We ran DFT-r2SCAN on rhombohedral Au₃AsS₃ in R3c, #161 (temperature: 600 K) and found that its phonon frequency below which 50% of the heat is carried for a grain size of 100 nm is 35 1/cm and its phonon frequency below which 90% of the heat is carried for a grain size of 100 nm is 121 1/cm.

We ran DFT-r2SCAN on rhombohedral ScAl₂CON in R3̄m, #166 (temperature: 600 K) and found that its phonon frequency below which 50% of the heat is carried for a grain size of 100 nm is 196 1/cm and its phonon frequency below which 90% of the heat is carried for a grain size of 100 nm is 417 1/cm.

We ran r2SCAN with HSE06 band edges on a Va_O center in tetragonal LiGeBO₄ in I4̄, #82 (remark: further charges may be stable) and found that its (2+/+) thermodynamic transition level above the valence band edge is 2.58 eV, its (2+/+) thermodynamic transition level below the conduction band edge is 4.20 eV, its (+/0) thermodynamic transition level above the valence band edge is 2.84 eV and its (+/0) thermodynamic transition level below the conduction band edge is 3.94 eV.

When a-La-Al-Zr-O (cation ratio La:Al:Zr = 52:31:17) is calculated with r2SCAN+rVV10 (remark: a learned potential made the glass), the ρ is 5.299 g/cm^3, the Young's modulus of elasticity is 91.589 GPa, the average number of nearest neighbors per cation is 5.784, the mean bond distance is 2.258 angstrom and the per-atom formation energy is -3.578 eV/atom.

When half-Heusler titanium nickel stannide(111) surface in F4̄3m, #216 is calculated with HSE06, as a correction to r2SCAN+rVV10 (remark: from the mean of two faces 0.6 eV apart), the surface HSE06 ionisation potential (IP) is 4.16 eV and the E_vac − E_CBM (HSE06, most stable face) is 3.55 eV.

We ran r2SCAN+U on orthorhombic neodymium ferrite and found that its μ_net without 4f moments is 0.00 μB per formula unit.

We ran DFT-r2SCAN on rhombohedral Mn₃Co₃Si₂ in R3m, #160 and found that its intraband plasma frequency is 2.79 eV, its square root of the mean-square Fermi velocity is 3.19 ×10⁵ m/s, its product of resistivity and mean free path is 22.4 ×10⁻¹⁶ Ω m², its lowest plasma frequency ωp is 1.96 eV, its Drude plasma energy (maximum over directions) is 3.12 eV and its ρλ product along the best axis is 18.2 ×10⁻¹⁶ Ω m².

We ran r2SCAN+D3(BJ)+SOC on orthorhombic C₇BrF₄N in Pna2₁, #33 and found that its volume is 14 Å³/atom. As measured, it has a volume of 14.34 Å³/atom (180 K, diffraction).

We ran r2SCAN+rVV10 on monoclinic Rb₃K₂BaBr₆ in C2/m, #12 and found that its reflectance trough wavelength is 610 nm and its dip reflectance is 2 %.

We ran r2SCAN+rVV10 on orthorhombic Hg₂CdTe₂Se in Cmc2₁, #36 and found that its mercury 5d density of states at the Fermi energy per eV per mercury atom is 0.00, its cadmium 4d density of states at the Fermi energy per eV per cadmium atom is 0.00, its tellurium 5s density of states at the Fermi energy per eV per tellurium atom is 0.00, its tellurium 5p density of states at the Fermi energy per eV per tellurium atom is 0.003 and its selenium 4p density of states at the Fermi energy per eV per selenium atom is 0.002.

We ran DFT-r2SCAN on orthorhombic Zr₄InN₂ in Cmcm, #63 and found that its elastic modulus c44 is 88.1 GPa, its elastic modulus c55 is 111 GPa and its elastic modulus c66 is 126 GPa.

When tetragonal Ga₄AsPSb₂ in I4̄, #82 is calculated with B3LYP, the softest optical mode frequency at q = 0 (negative if unstable) is 75.16 1/cm.

We ran DFT-PBEsol on orthorhombic CoPd₅ in Cmmm, #65 (at 2.5 gigapascals) and found that its density of states within about 0.2 eV of the Fermi energy is 1.404 states/eV per atom, its electron spin polarization in an energy window around EF is -53.03 % and its maximum site-projected spin moment is 2.096 μ_B.

We ran PET-OMAD-S (machine-learned potential) on hexagonal TiPtSi in P6̄2m, #189 (remark: without LO-TO splitting) and found that its maximum zone-center phonon frequency (no LO-TO splitting) is 403 1/cm.

When a SnZn gate on amorphous ZrO₂ is calculated with r2SCAN with HSE06 band edges (remark: a learned potential made the glass; doubtful), the Schottky barrier height for holes is 3.873 eV.

When CsTlAl2Cl8 in R-3 is calculated with r2SCAN+rVV10, the calculated direct gap Eg^dir is 5.28 eV and the calculated energy gap including spin-orbit interaction is 4.86 eV.

We ran DFT-r2SCAN on Y4SiTeS2 in P2/m and found that its ratio of absorption cross-section to particle volume for a small sphere suspended in water at wavelengths of 400 to 700 nm is 20 μm²/μm³ and its ratio of absorption cross-section to particle volume for a small sphere suspended in water at wavelengths of 700 to 1350 nm is 14 μm²/μm³.

We ran r2SCAN+U on monoclinic K₃Fe₅(PO₄)₆ in C2/c, #15 and found that its largest sphere-integrated spin magnetic moment is 4.03 μ_B and its E(best non-AM order) − E(best AM order) is -7.0 meV per magnetic atom.

We ran r2SCAN + spin-orbit coupling on orthorhombic TiAsTe in Immm, #71 (remark: The undoped crystal's own electrons and holes change the coefficient by 10 μV/K or more up to 10²¹ per cm³ at 300 K, up to 10²¹ at 600 K and up to 10²¹ at 900 K, and the second set's often at heavier doping and lower temperature too. Those values, of which some even have their sign reversed, hang on the overlap, and on giving electrons and holes the same relaxation time. r2SCAN can close a real gap. HSE06 gives these bands no gap) and found that its undoped Seebeck coefficient at 300 K is 11 μV K⁻¹, its undoped Seebeck coefficient at 600 K is -6 μV K⁻¹ and its undoped Seebeck coefficient at 900 K is -22 μV K⁻¹.

When holes in the valence band of tetragonal Hf₂TiO₆ in P4₂/mnm, #136 is calculated with HSE06 + spin-orbit coupling, the S (300 K, doping 1e+18 cm⁻³) is 580 μV K⁻¹, the S (300 K, doping 1e+19 cm⁻³) is 382 μV K⁻¹, the S (300 K, doping 1e+20 cm⁻³) is 194 μV K⁻¹ and the S (300 K, doping 1e+21 cm⁻³) is 54 μV K⁻¹.

We ran DFT-r2SCAN on Ag6Se2ClF in R3 and found that its average Bader charge of Ag is 0.41 e, its average Bader charge of Se is -0.54 e, its average Bader charge of Cl is -0.63 e and its average Bader charge of F is -0.77 e.

We ran DFT-r2SCAN on monoclinic La₃NiAg in C2/m, #12 and found that its principal component of the electric field gradient at the nickel site is -7.00 ×10²¹ V/m², its η of the EFG at Ni is 0.81, its unsigned quadrupole coupling constant (QCC) of Ni is 27.4 MHz, its Ni NQR frequency ν_NQR (highest line) is 15.1 MHz, its principal component of the electric field gradient at the silver site is -7.82 ×10²¹ V/m² and its η of the EFG at Ag is 0.45.

We ran DFT-r2SCAN on cubic Sr₂HfMoO₆ in Fm3̄m, #225 and found that its volume is 13 Å³/atom.

When tetragonal Ba₂Ca₂P₂O in I4/mmm, #139 is calculated with r2SCAN+rVV10, the elastic modulus c11 is 119 GPa, the elastic modulus c12 is 33.3 GPa, the elastic modulus c13 is 23.4 GPa, the elastic modulus c33 is 97.5 GPa, the elastic modulus c44 is 24.4 GPa and the elastic modulus c66 is 54.2 GPa.

When tetragonal SrTe₃(100) surface in P4̄2₁m, #113 (7.8 Å thick) is calculated with DFT (LDA), the surface electron affinity χ is 4.4 eV.

We ran DFT-r2SCAN on monoclinic MgGa₂Al₃ in C2/m, #12 and found that its intraband plasma frequency is 8.35 eV, its square root of the mean-square Fermi velocity is 11.3 ×10⁵ m/s, its product of resistivity and mean free path is 8.63 ×10⁻¹⁶ Ω m², its lowest plasma frequency ωp is 7.89 eV, its Drude plasma energy (maximum over directions) is 8.85 eV and its ρλ product along the best axis is 7.82 ×10⁻¹⁶ Ω m².

When tetragonal LaFe₂P₂ in I4/mmm, #139 is calculated with DFT-r2SCAN, the occupied P 3p band center relative to the Fermi level is -4.23 eV.

When hexagonal C₄H₁₂BrP in P6₃mc, #186 is calculated with r2SCAN+rVV10, the density-of-states mass of conduction electrons is 0.55 m_0, the Nc at 300 K is 1e+19 cm⁻³, the energy difference between the first and second conduction bands is 0.58 eV, the effective mass of a hole (m*h) is 21 m_0, the density of states effective mass of holes is 26 m_0 and the 300 K effective density of valence-band states NV is 3.3e+21 cm⁻³.

We ran RS-DDH on Sr6SnS8 in Fm-3m and found that its calculated bandgap is 2.7 eV.

When tetragonal Ba₂Ca₂BiSbS(112) surface in I4mm, #107 (top layer half a layer of Ca, then Ba and Bi, from the bulk band edges) is calculated with r2SCAN+rVV10, the surface electron affinity χ is 2.0 eV.

We ran r2SCAN+rVV10 on a monoclinic AlGa₃N₄(010) [wurtzite (11-20)]/tetragonal WO₃(001) junction and found that its work of separation W_sep is 0.798 J m-2, its shortest interatomic distance across the interface is 1.84 angstrom and its interface dipole barrier is -0.255 eV.

When monoclinic InAlTe₃ in Cc, #9 is calculated with DFT-r2SCAN (remark: without LO-TO splitting), the maximum zone-center phonon frequency (no LO-TO splitting) is 345 1/cm.